Simulation summary

HISS predicts that La$_2$Pt$_4$NiGa$_3$ intermetallic (space group P$\bar{4}$m2) has a density of states within about 0.4 eV of the Fermi level of 0.393 states/eV per atom.
r2SCAN predicts that barium gallium oxide (BaGa$_{12}$O$_{19}$) (space group P6$_3$mc) has an electron Frohlich coupling of 1.33, an electron polaron binding of 95 meV, an electron polaron mass of 0.35 m_e and a mean longitudinal polar phonon of 70 meV.
r2SCAN predicts that Ti(SeO$_3$)$_2$ (space group P2$_1$/c) (at 300 K) has a lattice thermal conductivity of 1.5 W/(m K), an isotopically pure lattice thermal conductivity of 1.5 W/(m K), a lattice thermal conductivity in 100 nm grains of 1.4 W/(m K), a lattice thermal diffusivity of 0.66 mm²/s, an isochoric heat capacity of 2.20 MJ/(m³ K) and a heat capacity weighted anharmonic linewidth percent of frequency of 5.3.
r2SCAN gives LaIr$_2$Al$_2$ intermetallic (space group P4/nmm) a permittivity at 633 nm (ε1) of 1.9 and a permittivity at 633 nm (ε2) of 22.
r2SCAN predicts that Mn$_2$Al$_3$ intermetallic (space group P$\bar{1}$) has a volume of 14 Å³ per atom.
In the lab, Mg2Ge (Fm-3m) shows a linear thermal expansion coefficient of 15 10⁻⁶/K (300 K, quoted from Chung et al.) and a Grüneisen parameter of 1.38 (high-temperature value, thermal expansion). r2SCAN gives cubic Mg$_2$Ge a mean linear thermal expansion at 300 K of 14.9 ppm/K, a mean linear thermal expansion from 300 to 1000 K of 15.8 ppm/K, a fully quasi harmonic thermal expansion at 300 K of 15.8 ppm/K, a mean Gruneisen parameter at 300 K of 1.37, a thermal pressure at 300 K of 2.4 MPa/K and a zero point swelling of 0.71 % of volume.
r2SCAN gives Y$_4$Ru$_3$In intermetallic (space group P4/mmm) a shear modulus of 42.1 GPa, a Young's modulus of 111 GPa, a Poisson ratio of 0.32, a density of 7.58 g/cm³, a hydrostatic bulk modulus of 102 GPa and a universal anisotropy index of 0.05.
r2SCAN gives HfPt$_9$Al$_2$ intermetallic (space group P4/mmm) a unscreened plasma energy of free electrons of 3.54 eV, a least unscreened plasma energy over polarisations of 3.31 eV, a lowest plasmon of 21.42 eV, a sunlight absorbed by an opaque piece of 43 %, a daylight through a 10 nm film of 11 % and a width of hyperbolic range of 0.00 eV.
r²SCAN+rVV10 gives P212121 Ag2SiO3(001) on P-421m AgYTe2(100) a work of separation of 1.95 J/m², a shortest distance across of 2.11 Å and an interface dipole of 0.00 eV.
r²SCAN with spin–orbit coupling predicts that electron carriers in Ag$_2$Al$_2$TeSe$_3$ (space group C2) has a Seebeck coefficient at 900 K (doping 1e+18 per cm³) of -410 μV/K, a Seebeck coefficient at 900 K (doping 1e+19 per cm³) of -221 μV/K and a Seebeck coefficient at 900 K (doping 1e+20 per cm³) of -80 μV/K.
r2SCAN predicts that TaRuIrPt intermetallic (space group Pmmm) has a mean Bader basin volume (Ta) of 11.6 Å³, a mean Bader basin volume (Ru) of 14.4 Å³, a mean Bader basin volume (Ir) of 16.7 Å³ and a mean Bader basin volume (Pt) of 16.8 Å³.
HSE06 predicts that cesium silver osmium bromide (CsAgOsBr$_6$) (space group P312) has a computed least direct gap of 1.30 eV.
r2SCAN gives calcium fluoride (CaF$_2$) (space group Pnnm) an energy relative to the fluorite structure of 87.46 meV/atom.
r2SCAN predicts that In$_2$NpCl$_3$F$_3$ (space group Amm2) has a hole density of states mass of 0.52 m_e, an effective density of valence states at 300 K of 9.3e+18 per cm³, a distance to the next valence band of its spin of 1.04 eV and a distance to the valence top of the other spin of 0.13 eV.
r²SCAN+U+rVV10 gives copper manganese bromide (CuMn$_2$Br$_6$) (space group Ibam) a net moment of 0.0 μB per atom.
r²SCAN+rVV10 predicts that barium titanium tungsten oxide (BaTiWO$_6$) (space group Pmc2$_1$) has an energy of formation of -3.0 eV per atom.
In the lab, SiC (phase not stated) shows a mean surface energy of 2.8 J/m² (ceramic). r²SCAN+rVV10 gives the (110) surface of 3C-SiC a surface energy of 3.4 J/m².
r²SCAN+rVV10 predicts that Sr$_3$Se$_2$I$_2$ (space group C2/m) has an electron mass (along b) of 0.33 m_e, an electron mass (at 17° from a) of 0.46 m_e and an electron mass (at 17° from the normal to the ab plane) of 2.0 m_e.
r2SCAN gives Ti$_2$Fe$_3$Zn intermetallic (space group P6$_3$/mmc) a states at the Fermi level of 0.72 per eV per atom.
r2SCAN predicts that scandium gallium carbide (Sc$_2$GaC) (space group C2/c) has a states at the Fermi level per eV per atom of its element (Sc 3d) of 0.44, a states at the Fermi level per eV per atom of its element (Ga 4s) of 0.044, a states at the Fermi level per eV per atom of its element (Ga 4p) of 0.94 and a states at the Fermi level per eV per atom of its element (C 2p) of 0.069.
r2SCAN gives MnNi$_2$Ga$_2$ intermetallic (space group P$\bar{3}$m1) a field gradient Vzz (Mn) of 7.24 ×10²¹ V/m², a field gradient's asymmetry (Mn) of 0.00, a quadrupole coupling size (Mn) of 57.8 MHz, a highest NQR line (Mn) of 17.3 MHz, a field gradient Vzz (Ni) of 0.60 ×10²¹ V/m² and a field gradient's asymmetry (Ni) of 0.00.
HSE06 predicts that lithium cobalt aluminum oxide (Li$_4$CoAlO$_6$) (space group C2) has a sizes of the largest moments within atomic spheres (Co) of 1.83 μB.
r2SCAN gives uranium arsenide (UAs) (space group R$\bar{3}$m) a field gradient Vzz (As) of -1.70 ×10²¹ V/m², a field gradient's asymmetry (As) of 0.00, a quadrupole coupling size (As) of 12.8 MHz and a highest NQR line (As) of 6.39 MHz.
r²SCAN with HSE06 band edges gives a Cl$_{\mathrm{O}}$ center in W$_2$O$_3$(PO$_4$)$_2$ (space group Pnma) (site 4c at 0.49 0.25 0.11, in the growth that favours it most) (remark: further charges may be stable) a formation energy with Fermi level at valence band top (charge +1) of -2.85 eV.
PBEsol predicts that strontium iridium germanide (SrIr$_2$Ge$_2$) (space group I4/mmm) has a volume of 19 Å³ per atom.
r2SCAN predicts that MoPd2Au (space group R-3m) has a states at Fermi level with spin-orbit coupling of 0.99 per eV per atom.
r2SCAN gives Sr2Au7Ga2 (space group C2/m) a plasma frequency of 4.89 eV, a rms Fermi velocity of 7.11 ×10⁵ m/s, a resistivity times mean free path of 16.3 ×10⁻¹⁶ Ω m², a lowest plasma frequency of 3.23 eV, a highest plasma frequency of 5.74 eV and a resistivity times mean free path along best axis of 12.3 ×10⁻¹⁶ Ω m².
HSE06 predicts that a vacancy of In next to interstitial F in bixbyite In2O3 (space group Ia-3) (remark: v_In–F_i(0) can rearrange into a lower defect; the host may rearrange around v_In–F_i(0); v_In–F_i can rearrange into a lower defect; shallow levels aren't counted) has a highest stable charge of 0 e.
r2SCAN predicts that barium calcium tungsten nitride (Ba$_2$CaWN$_4$) (space group Fddd) has a shear modulus of 41.3 GPa, a Young's modulus of 106 GPa, a Poisson ratio of 0.29, a density of 6.30 g/cm³, a hydrostatic bulk modulus of 83.2 GPa and a universal anisotropy index of 0.16.
r2SCAN predicts that RbRuAsO$_6$ (space group P312) has a hole mass (in the ab plane) of 1.5 m_e and a hole mass (along c) of 22 m_e.
r2SCAN predicts that EuAsO$_2$Cl (space group P2$_1$/m) has a computed least direct gap of 0.56 eV.
PBEsol predicts that ScCo$_2$AlGa intermetallic (space group Cmmm) (1 + 1 superlattice) has a density of states within about 0.4 eV of the Fermi level of 0.789 states/eV per atom.